In experiments on ZnCO3 (R-3c) at ambient pressure, the refractive index is 1.7.
Task: estimate the HSE06+BSE result for smithsonite (ZnCO3) (R-3c) (at 4.5 GPa).
Answer: Eb (lowest direct exciton) 1.603 eV, optical gap (lowest bright exciton) 6.076 eV and refractive index n at 589 nm with electron-hole interaction 1.845

Task: estimate the G0W0+BSE result for trigonal SrPbTeO6 (P312, no. 149) (at the lattice parameters of SrSnTeO6).
Answer: Eb (lowest direct exciton) 0.663 eV, optical gap (lowest bright exciton) 3.513 eV and refractive index n at 589 nm with electron-hole interaction 1.972

In the lab, HfO2 (phase not stated) shows a refractive index of 1.95 (infrared).
Q: What does HSE06+BSE give for anatase HfO2 (I41/amd, no. 141)?
A: The Eb (lowest direct exciton) is 0.576 eV, the optical gap (lowest bright exciton) is 5.748 eV and the refractive index n at 589 nm with electron-hole interaction is 2.074.

Task: estimate the HSE06+BSE result for orthorhombic CCl2F2 (Fdd2, no. 43) (2 GPa).
Answer: Eb (lowest direct exciton) 3.127 eV and refractive index n at 589 nm with electron-hole interaction 1.667

Task: estimate the G0W0+BSE result for tetragonal Sc2MoO6 (I-42m, no. 121).
Answer: Eb (lowest direct exciton) 0.982 eV, optical gap (lowest bright exciton) 4.959 eV and refractive index n at 589 nm with electron-hole interaction 2.177

Experimentally, unstrained BeO (bromellite (wurtzite type), P63mc) has a refractive index of 1.719 (at 589 nm). Experimentally, unstrained BeO (wurtzite, P63mc) has an exciton binding energy of 175 meV.
Task: estimate the HSE06+BSE result for wurtzite BeO (uniaxial strain ∥ [11-20]: +2%, transverse dimensions constant).
Answer: Eb (lowest direct exciton) 0.648 eV, optical gap (lowest bright exciton) 8.621 eV and refractive index n at 589 nm with electron-hole interaction 1.795

Q: What does HSE06+BSE give for LuCoH6 (R-3m) (+0.75% biaxial strain in the (0001) plane) (remark: doubtful)?
A: The Eb (lowest direct exciton) is 0.488 eV.

Task: estimate the G0W0+BSE result for C4H4O2 (P21) (+2% biaxial strain in the (001) plane).
Answer: Eb (lowest direct exciton) 2.920 eV, optical gap (lowest bright exciton) 5.363 eV and refractive index n at 589 nm with electron-hole interaction 1.587

Q: What does HSE06+BSE give for trigonal AsNO (P32, no. 145)?
A: The Eb (lowest direct exciton) is 0.502 eV, the optical gap (lowest bright exciton) is 3.574 eV and the refractive index n at 589 nm with electron-hole interaction is 2.154.

Task: estimate the HSE06+BSE result for LaCuO2 (P63/mmc) (remark: doubtful).
Answer: Eb (lowest direct exciton) 0.812 eV, optical gap (lowest bright exciton) 3.365 eV and refractive index n at 589 nm with electron-hole interaction 2.300

Task: estimate the HSE06+BSE result for rhombohedral CdSiF6 (R-3, no. 148).
Answer: Eb (lowest direct exciton) 1.606 eV and refractive index n at 589 nm with electron-hole interaction 1.495

Task: estimate the G0W0+BSE result for SnSi4O9 (C2).
Answer: Eb (lowest direct exciton) 0.762 eV, optical gap (lowest bright exciton) 4.556 eV and refractive index n at 589 nm with electron-hole interaction 1.911

Q: What does HSE06+BSE give for tetragonal BeLiVO4 (I-4, no. 82)?
A: The Eb (lowest direct exciton) is 2.184 eV, the optical gap (lowest bright exciton) is 3.562 eV and the refractive index n at 589 nm with electron-hole interaction is 1.961.

Q: What does G0W0+BSE give for cubic GaNbF6 (Fm-3m, no. 225)?
A: The Eb (lowest direct exciton) is 1.973 eV and the refractive index n at 589 nm with electron-hole interaction is 1.472.

Task: estimate the G0W0+BSE result for rhombohedral MgCN2 (R-3m, no. 166) (uniaxial strain ∥ [0001]: -2%).
Answer: Eb (lowest direct exciton) 1.176 eV and refractive index n at 589 nm with electron-hole interaction 1.912

Task: estimate the HSE06+BSE result for rhombohedral CsClF6 (R-3, no. 148) ((0001)-plane biaxial strain: +1.6%).
Answer: Eb (lowest direct exciton) 3.052 eV and optical gap (lowest bright exciton) 2.425 eV

Q: What does HSE06+BSE give for trigonal NaSnGaF6 (P312, no. 149)?
A: The Eb (lowest direct exciton) is 1.000 eV, the optical gap (lowest bright exciton) is 4.267 eV and the refractive index n at 589 nm with electron-hole interaction is 1.782.

Q: What does G0W0+BSE give for rhombohedral ScGaO3 (R-3, no. 148)?
A: The Eb (lowest direct exciton) is 0.837 eV, the optical gap (lowest bright exciton) is 6.068 eV and the refractive index n at 589 nm with electron-hole interaction is 2.023.

Task: estimate the HSE06+BSE result for trigonal Cu2GaAlO4 (P-3m1, no. 164) (4 GPa).
Answer: Eb (lowest direct exciton) 0.524 eV, optical gap (lowest bright exciton) 3.580 eV and refractive index n at 589 nm with electron-hole interaction 2.480

Measurements on SrAl2O4 (P21) find a refractive index of 1.663 (at 589 nm, greatest principal value).
Task: estimate the HSE06+BSE result for SrAl2O4 (C2).
Answer: Eb (lowest direct exciton) 0.885 eV and refractive index n at 589 nm with electron-hole interaction 1.701

Task: estimate the HSE06+BSE result for tetragonal Li2AlH5 (P4/mmm, no. 123).
Answer: Eb (lowest direct exciton) 0.660 eV

Experiment gives N2 (Pa-3) a refractive index of 1.22 (film, at 632.8 nm, 20 K).
Q: What does G0W0+BSE give for α-N (Pa-3)?
A: The Eb (lowest direct exciton) is 6.426 eV, the optical gap (lowest bright exciton) is 12.30 eV and the refractive index n at 589 nm with electron-hole interaction is 1.294.

Task: estimate the G0W0+BSE result for monoclinic MgV2O6 (C2/m, no. 12).
Answer: Eb (lowest direct exciton) 1.960 eV, optical gap (lowest bright exciton) 2.938 eV and refractive index n at 589 nm with electron-hole interaction 2.067

Task: estimate the HSE06+BSE result for trigonal RaP2O6 (P-31m, no. 162) (at the lattice parameters of RaAs2O6).
Answer: Eb (lowest direct exciton) 0.603 eV and refractive index n at 589 nm with electron-hole interaction 1.827